orthorhombic Pt₅Ni₃ intermetallic in Cmmm, #65 by optB88-vdW => magnetic moment 0.39 μB/atom
Sc4ZnIn3 in P4/mmm by r2SCAN => formation energy per atom -0.51 eV/atom
trigonal C₈Nb₃Si₅ in P3m1, #156, Ta dopant on a Nb site (site 3 of 3), x_Ta = 16.7% by PBEsol => N(E) within ~0.4 eV of EF 0.345 states/eV per atom
LiH in Fm-3m by PBEsol (remark: without LO-TO splitting) => highest optical phonon frequency at Γ 621 cm^-1 [expt.: highest zone-centre phonon 592 cm⁻¹ (zone-centre TO phonon)]
tetragonal Br₂CaI₂Rb₂ in I4/mmm, #139 by r²SCAN+rVV10 => E_above_hull 7 meV per atom, crystal binding energy relative to isolated atoms 3.37 eV/atom, theoretical density 3.63 g cm⁻³, formation energy per atom including spin-orbit coupling -1.965 eV/atom
triclinic strontium molybdenum fluoride SrMoF₆ in P1̄, #2 by r²SCAN+U shifted to the HSE06 gap => static index of refraction (electronic only) 1.64, optical dielectric constant 2.69, refractive index at 589 nm 1.66, zero-frequency electronic birefringence Δn(0) 0.082, birefringence Δn at 589 nm 0.089, threshold energy for direct absorption of 1 per micrometer 4.59 eV
tetragonal Hf₂Zr₄Ni₃Ru₃ intermetallic in I4/mmm, #139 by SevenNet-l3i5 (machine-learned potential) => formation energy per atom -0.51 eV/atom
orthorhombic zirconium oxide ZrO₂ in Pnma, #62 by r2SCAN => mean Zr Bader volume 10.0 Å3, mean O Bader volume 12.9 Å3
rhombohedral aluminum germanide Al₆Ge₅ in R3̄c, #167 by r2SCAN => conduction-band Fröhlich electron–phonon coupling constant 0.119, electron polaron stabilization energy 2.5 meV, electron polaron mass 0.22 m₀, hole Fröhlich coupling constant 0.190, polaron binding energy Ep (holes) 3.7 meV, mean energy of the longitudinal polar phonons 21 meV
trigonal BiITe in P3m1, #156, positive charge carriers (holes) by HSE06 + SOC => maximum PF/τ at 300 K 6.9 ×10¹⁰ W/(m K² s), maximum PF/τ at 600 K 20 ×10¹⁰ W/(m K² s), maximum PF/τ at 900 K 36 ×10¹⁰ W/(m K² s)
HgWSe2 in P63/mmc by HSE06 with spin-orbit coupling => Eg,dir − Eg (HSE06+SOC) 0.34 eV, spin–orbit lowering of the HSE06 gap Eg 0.17 eV
stannite Ag₂SnTe₄Zn by r²SCAN+rVV10 => rms displacement of Ag along c at 298 K 0.186 Å, √⟨u_⊥c²⟩ of Ag at 298 K 0.183 Å, rms displacement of Zn along c at 298 K 0.148 Å, √⟨u_⊥c²⟩ of Zn at 298 K 0.141 Å, rms displacement of Sn along c at 298 K 0.124 Å, √⟨u_⊥c²⟩ of Sn at 298 K 0.119 Å